Computed values

VWSi4 in C2/m was studied in r²SCAN, where its imaginary part of the interband dielectric function at 0.5 eV equals 23, its imaginary part of the interband dielectric function at 0.75 eV equals 16, its imaginary part of the interband dielectric function at 1 eV equals 12, its imaginary part of the interband dielectric function at 1.25 eV equals 10, its imaginary part of the interband dielectric function at 1.5 eV equals 8.5 and its imaginary part of the interband dielectric function at 2 eV equals 8.4.
Holes in AlTi4N3 in P63/mmc was studied in HSE06+SOC, where its Seebeck coefficient (1e+20 cm⁻³ doping, 300 K) equals 6 μV K⁻¹.
A Mg(Mo) center in double perovskite Sr2MgMoO6 in #87 (in the growth that favours it most) was studied in r2SCAN with HSE06 band edges (remark: further charges may be stable), where its E_f(q = -1, E_F = E_VBM) equals 6.46 eV, its E_f(q = -2, E_F = E_VBM) equals 8.07 eV, its E_f(q = -3, E_F = E_VBM) equals 9.81 eV and its E_f(q = -4, E_F = E_VBM) equals 11.96 eV.
Rb3YF6 in #225 was studied in r²SCAN, where its mean atomic volume equals 21.9 A^3/atom. Measurements on Rb3YF6 (I4/mmm) find a volume of 20.16 Å³/atom (diffraction).
PdSbAs2 in #12 was studied in r²SCAN, where its ρλ along the worst axis equals 16.4 ×10⁻¹⁶ Ω m².
orthorhombic CaTiO3 in #62 (face: (0 0 1)) was studied in r²SCAN, where its mean surface energy of the equilibrium morphology equals 1.18 J/m^2, its fractional area of the dominant set of symmetry-equivalent faces on the Wulff polyhedron equals 46 %, its degree of flatness of the equilibrium particle shape equals 1, its elongation of the Wulff shape equals 1, its Wadell sphericity of the Wulff polyhedron equals 0.94 and its formation energy at a particle size of 5 nm equals -3.342 eV per atom.
Sr2Mn2OSe2F2 in #139 was studied in r2SCAN+SOC, where its magnetocrystalline anisotropy energy per unit volume equals 0.10 MJ/m³ and its MAE equals 0.052 meV per magnetic atom.
The (100) surface of BaV4O9 in P2/c (ending in half a plane of Ba over O) was studied in r2SCAN+U, where its on-site magnetic moment μ of the outermost V atoms equals 0.66 Bohr magnetons.
Within PBEsol, Sc7Ga2Te2 in #12 is found to have a shear elastic modulus of 40 GPa and a Young's modulus E of 101 GPa.
LuCo3NiB in #65 was studied in r2SCAN+rVV10, where its net magnetization equals 0.00 Bohr magnetons per atom.
MgCu5 in #155 was studied in r²SCAN, where its unscreened Drude plasma energy equals 7.62 eV, its lowest bare plasma energy over all polarisations equals 7.39 eV, its lowest bulk plasmon energy equals 12.57 eV, its quasi-static Q_LSPR (−ε_1/ε_2) at 633 nm equals 1.6, its solar-weighted absorptance of an optically thick sample equals 21 % and its visible transmittance T_vis at a film thickness of 10 nm equals 35 %.
CaTiVO5 in #15 was studied in r2SCAN+U, where its 3d orbital population per Ti atom (occupied states) equals 1.9, its VBM-referenced center of mass of the occupied Ti 3d partial DOS equals -5.40 eV, its 3d orbital population per V atom (occupied states) equals 3.0, its VBM-referenced center of mass of the occupied V 3d partial DOS equals -4.50 eV, its 2p orbital population per O atom (occupied states) equals 5.0 and its VBM-referenced center of mass of the occupied O 2p partial DOS equals -4.60 eV.
Within r2SCAN+rVV10, SiC2N4(111)/rhombohedral Al2O3(0001) is found to have a shortest distance across the interface of 1.64 Å.
Within PBEsol, InAlPAs in #156 (-3% uniaxial strain along [1-100]) is found to have a mean atomic volume of 23.7 A^3/atom.
Within r2SCAN+rVV10 with HSE06 band edges, a Sr(Ag) center in Ag2SnSe3 in #44 (in the growth that favours it most) is found to have a formation energy ΔE_f with the Fermi level at the center of the bandgap of 1.02 eV.
Cr3RhIr4 in #139 was studied in r2SCAN+SOC, where its Rh orbital moment for magnetization along the c axis equals 0.042 Bohr magnetons and its orbital moment μ_L of Rh for spins parallel to the a axis equals 0.051 Bohr magnetons.